First-principles data

Q: What does r2SCAN meta-GGA give for VMo4Cr in P4/mmm?
A: The 450 nm reflectance is 58 %, the 550 nm reflectance is 63 %, the 633 nm reflectance is 62 % and the 650 nm reflectance is 62 %.

Q: What does r2SCAN+rVV10 give for C2H2O4 in P2_1/c, No. 14?
A: The volume is 8.9 Å³ per atom.
When it is measured, the volume is 9.81 Å³/atom (298 K, diffraction).

Q: What does r2SCAN meta-GGA give for Y6Ni2Pt in Immm, No. 71?
A: The formation enthalpy is -0.47 eV per atom.

Task: estimate the r2SCAN meta-GGA result for a neutral Ag-on-Sn antisite (4-fold site) in Ba2Ag4Sn3Ge in P-4m2 (30-atom cell).
Answer: DOS within ~0.4 eV of EF 0.456 states/eV per atom

Task: estimate the r2SCAN meta-GGA result for Al2SnTe in I-42d, No. 122.
Answer: ordinary refractive index 3.361 and nc 3.405

Q: What does r2SCAN+rVV10 give for La3Y5Se8 in R-3m, No. 166?
A: The intraband plasma frequency is 5.29 eV, the square root of the mean-square Fermi velocity is 7.08 ×10⁵ m/s, the ρλ is 13.4 ×10⁻¹⁶ Ω m², the minimum plasma frequency is 5.21 eV, the largest principal value of ωp is 5.45 eV and the product of bulk resistivity and mean free path (ρ0λ) along the optimal axis is 12.5 ×10⁻¹⁶ Ω m².

Q: What does r2SCAN meta-GGA give for Nb3C2 in R-3c, No. 167?
A: The intraband plasma frequency is 3.91 eV, the square root of the mean-square Fermi velocity is 3.65 ×10⁵ m/s, the ρλ is 12.7 ×10⁻¹⁶ Ω m², the minimum plasma frequency is 3.17 eV, the largest principal value of ωp is 5.08 eV and the product of bulk resistivity and mean free path (ρ0λ) along the optimal axis is 7.77 ×10⁻¹⁶ Ω m².

Q: What does LAK give for LaScAs in P4/nmm, No. 129?
A: The volume is 25.9 Å³ per atom.

Task: estimate the r2SCAN+rVV10 with HSE06 band edges result for the cubic lutetium oxide (100)/triclinic HZO(001) [baddeleyite (001)] interface.
Answer: VBM of Lu2O3 relative to HfZrO4 0.46 eV and CBM of Lu2O3 relative to HfZrO4 0.81 eV

Q: What does r2SCAN meta-GGA give for ZrOSe in P213?
A: The Vzz(Zr) is 5.09 ×10²¹ V/m², the quadrupole asymmetry parameter for zirconium is 0.00, the absolute value of the nuclear quadrupole coupling constant of zirconium is 21.6 MHz, the highest zero-field quadrupole resonance frequency of the Zr nuclei is 6.49 MHz, the Vzz(O) is -3.10 ×10²¹ V/m² and the quadrupole asymmetry parameter for oxygen is 0.00.

Task: estimate the MEAM (force field) result for TiCo7 in Fm-3m, No. 225.
Answer: modulus of rigidity (Hill average) 54.57 GPa, polycrystalline Young's modulus (Hill) 149.5 GPa, C11 217.0 GPa, C12 179.1 GPa, C44 106.9 GPa and νH 0.370

Q: What does r2SCAN shifted to the HSE06 gap give for Sr2BiTaO6 in P4mm, No. 99?
A: The zero-frequency electronic refractive index is 2.11, the high-frequency relative permittivity is 4.47, the n at 589 nm is 2.21, the birefringence Δn at long wavelengths is 0.128, the birefringence value (Δn) at λ = 589 nm is 0.204 and the Abbe value is 14.

Task: estimate the r2SCAN with HSE06 band edges result for Y vacancy in M-YTaO4 in C2/c.
Answer: zero-phonon line energy E_ZPL for capture of an electron by the defect with charge -2 4.33 eV, relaxation energy for electron capture in charge state -2 1.32 eV, mean phonon energy ħω for electron capture at q = -2 46 meV, lower-bound Huang-Rhys factor for capture of an electron by the defect with charge -2 28.5, classical barrier for electron capture by multiphonon emission at a center of charge -2 1.72 eV and emission peak energy for radiative electron capture in charge state -2 3.01 eV

Q: What does r2SCAN+rVV10 give for P42/mnm TiO2(100), distorted by relaxation, on Fm-3m TiC(100) (remark: this method missed its lab check)?
A: The bulk static dielectric constant of the film material along the film normal is 311 and the electronic contribution to the film material's bulk dielectric constant along the normal is 6.61.

Task: estimate the r2SCAN meta-GGA result for LaRu2Al2B(101) surface in P4/mmm, No. 123 (terminated by half a plane of RuB, with Al beneath).
Answer: workfunction 4.11 eV

Task: estimate the r2SCAN meta-GGA result for Ti2Rh3Ga in P-3m1, No. 164.
Answer: Im ε_inter at ħω = 3 eV 21 and Im ε_inter at ħω = 5 eV 12

Task: estimate the MS0 result for Ag2SiS3 in Cc, No. 9.
Answer: formation enthalpy -0.36 eV per atom

Q: What does r2SCAN+U, Reuss's bound at 300 K give for SrMn2O3 in Immm, No. 71?
A: The B_Reuss at room temperature at the r2SCAN+U level is 107.0 GPa.

Q: What does r2SCAN+rVV10 give for C33H33Fe3MoO3P3 in R3?
A: The volume is 9.8 Å³ per atom.

Task: estimate the r2SCAN meta-GGA result for Bi in place of Si at the interface of C49-TiSi2(010) on Si(001) (0.84×10¹⁴ per cm²) (remark: the contact is strongly strained; the reference site may not be converged; an idealized interface; this method failed its lab check).
Answer: segregation energy from bulk Si -0.95 eV and difference in dopant formation energy, interface minus bulk C49-TiSi2 -2.76 eV

Q: What does r2SCAN with HSE06 band edges give for an indium vacancy in In2AlN3 in Cmc2_1, No. 36 (μi fixed by the host's decomposition phases) (remark: further charges may be stable)?
A: The formation energy (charge -3, Fermi level at VBM) is 11.68 eV.

Task: estimate the r2SCAN with HSE06 band edges result for an oxygen vacancy in CaGe(BO3)2 in R-3, No. 148.
Answer: zero-phonon line for hole capture in charge state 0 3.45 eV, Franck–Condon relaxation energy on hole trapping by the 0 charge state 2.33 eV, average vibrational quantum for hole capture by a center of charge 0 59 meV, Huang–Rhys factor S (lower bound, hole capture, q = 0) 39.3, classical hole capture barrier from the configuration coordinate diagram (initial charge 0) 0.13 eV and peak emission energy Eem for hole capture at charge 0 (if radiative) 1.12 eV

Q: What does r2SCAN meta-GGA give for Zr5In2C3(01-12) surface in R-3m, No. 166 (In-terminated, with Zr, Zr, C and ZrC beneath)?
A: The workfunction is 3.61 eV.

Task: estimate the HSE06 + spin-orbit coupling result for holes in Na2TiO3 in C2/c.
Answer: S at carrier concentration 1e+18 cm⁻³ and T = 600 K 777 μV K⁻¹, S at carrier concentration 1e+19 cm⁻³ and T = 600 K 579 μV K⁻¹, S at carrier concentration 1e+20 cm⁻³ and T = 600 K 384 μV K⁻¹ and S at carrier concentration 1e+21 cm⁻³ and T = 600 K 208 μV K⁻¹

Task: estimate the r2SCAN with HSE06 band edges result for thulium substituting for magnesium in MgAl2O4 in Cmcm, No. 63 (under the most favorable growth conditions for the defect) (remark: further charges may be stable).
Answer: formation energy (EF = Eg/2) 0.01 eV

Q: What does r2SCAN meta-GGA give for SrCuAl in C2/m, No. 12?
A: The volume-normalised absorption cross-section of a small spherical particle in water over 400–700 nm is 31 μm²/μm³ and the volume-normalised absorption cross-section of a small spherical particle in water over 700–1350 nm is 5.5 μm²/μm³.

Q: What does r2SCAN+rVV10 with HSE06 band edges give for a selenium vacancy in Na3SiSe4 in P2_1/c, No. 14 (Wyckoff position 4e (0.48, 0.15, 0.22), at the chemical potential limit most favorable to the defect) (remark: further charges may be stable; From another starting structure this defect rearranged the whole cell, so a lower form exists, its energies are upper limits, and its levels may be wrong)?
A: The formation energy (charge 0, Fermi level at VBM) is 0.99 eV.

Task: estimate the r2SCAN meta-GGA result for Gd2AuAl6Si4 in R-3m.
Answer: N(EF) including spin-orbit coupling 0.25 per eV per atom

Task: estimate the r2SCAN meta-GGA result for ScAgCuMg in F-43m, No. 216.
Answer: lowest optical phonon frequency at Γ (imaginary shown as negative) 89.20 cm-1

Task: estimate the r2SCAN meta-GGA result for InGa7O12 in P-1.
Answer: shear modulus of elasticity 74.8 GPa, Young's modulus E 196 GPa, Poisson's coefficient ν 0.31, ρ_calc 6.04 g/cm3, incompressibility K 172 GPa and elastic anisotropy index Aᵁ 0.74

Q: What does r2SCAN meta-GGA give for La6NiAg2 in P2_1/c, No. 14?
A: The formation enthalpy is -0.14 eV per atom.

Task: estimate the r2SCAN+rVV10 result for a monoclinic CuAl(001)/cubic silver oxide (110) junction.
Answer: shortest interfacial contact distance 1.75 Å and interface dipole -0.392 eV